HSE06 predicts that a random substitutional alloy of Y$_{0.1}$Sc$_{0.9}$VO$_4$ (I4$_1$/a) has a calculated energy gap of 3.99 eV.

HSE12s predicts that Dy$_2$Ni$_2$Te (P$\bar{6}$m2) has a calculated energy gap of 0.00 eV.

DD-RSH-CAM predicts that Ba$_2$Nb$_2$O$_7$ (C2/m) (+3% uniaxial strain along [010], other dimensions held) has a calculated energy gap of 7.67 eV.

r2SCAN gives Y$_7$NiS$_5$ (Cmcm) a calculated energy gap of 0.00 eV.

DD-RSH-CAM gives DyTm3O6 (R3) (remark: 4f levels left out) a calculated energy gap of 7.40 eV.

HSE06 predicts that AgMg$_3$(CO$_3$)$_4$ (C2) has a calculated energy gap of 1.49 eV.

LDA predicts that Zr$_6$N$_6$TeS$_2$ (P$\bar{3}$1m) has a calculated energy gap of 0.23 eV.

r2SCAN predicts that Na$_2$SnZrSe$_4$ (P2/m) has a calculated energy gap of 0.00 eV.

HSE06 gives Bi$_2$InS$_4$Cl (C2/m) a calculated energy gap of 2.34 eV.

HSE06 gives In$_2$Sb$_4$O$_8$BrCl (I4/mmm) a calculated energy gap of 1.77 eV.

r²SCAN0 predicts that CaHgI₂ (R3̄m) has a calculated energy gap of 5.11 eV.

rev-vdW-DF2 gives YNbO$_4$ (P2/c) a calculated energy gap of 3.29 eV. Experiment gives YNbO4 (monoclinic fergusonite, C2/c) a band gap of 4.55 eV (powder, UV-vis diffuse reflectance).

HSE06 gives Ca$_2$MnIrO$_6$ (C2/m) a calculated energy gap of 0.73 eV.

HSE06 with spin-orbit coupling gives K4Nb2S11 (Pca21) (on the r2SCAN+rVV10 structure) a calculated energy gap of 2.28 eV.

HSE06 gives SmEr9Bi2Pt2Sn7Ge3O42 (P-3m1) (remark: 4f levels left out) a calculated energy gap of 4.55 eV.

r2SCAN predicts that Y$_2$Ir$_3$ZnGa$_4$ (P$\bar{4}$m2) has a calculated energy gap of 0.00 eV.

HSE06 predicts that MgZn$_3$S$_4$ (P$\bar{4}$3m) (-1.5% biaxial strain in the (001) plane) has a calculated energy gap of 3.61 eV. Measurements on Zn0.75Mg0.25S (alloy, P63mc) find a band gap of 3.95 eV (film, 300 K, optical transmission).

HSE06 predicts that MgY$_2$GeO$_6$ (R$\bar{3}$) has a calculated energy gap of 6.81 eV.

GW (G0W0 from r²SCAN) gives CoCr(BO$_3$)$_2$ (R$\bar{3}$) a calculated energy gap of 2.83 eV.

HSE06 predicts that Cs$_2$Rb$_2$IrO$_4$ (C2/m) has a calculated energy gap of 2.35 eV.

LDA predicts that a (101) film of TaIr (about 11 Å thick ({210} on the underlying cubic axes), with Co for the outermost Ir) has a calculated energy gap of 0.00 eV.

LDA gives Au$_3$InSnBi (R3) a calculated energy gap of 0.00 eV.

PBEsol+DMFT gives RhGa (P2$_1$3) (-2% biaxial strain in the (001) plane) a calculated energy gap of 0.00 eV.

HSE06 gives KZrF5·H2O (P21/c) a calculated energy gap of 8.27 eV.

HSE06 gives Zr$_2$Pd$_2$GaSb (I$\bar{4}$2d) a calculated energy gap of 0.76 eV.

r2SCAN gives ReBe$_2$ (P6/mmm) a calculated energy gap of 0.00 eV.

HSE06 predicts that ErSCl (Pmmn) (remark: 4f levels left out) has a calculated energy gap of 3.86 eV.

r²SCANh predicts that phenanthrene (C$_{14}$H$_{10}$) has a calculated energy gap of 3.56 eV.

HSE06 gives SrY$_2$S$_4$ (Pnma) a calculated energy gap of 2.71 eV. Experimentally, SrY2S4 (Pnma) has a band gap of 3.1 eV (orthorhombic).

HSE06 gives Y$_3$ScO$_6$ (Cmc2$_1$) a calculated energy gap of 5.39 eV.

r²SCAN0 gives In5AlSb6 (Pmm2) a calculated energy gap of 1.29 eV.

PBEsol+D3(BJ) gives La$_3$Au$_3$SbP$_2$H$_3$ (R3) a calculated energy gap of 0.27 eV.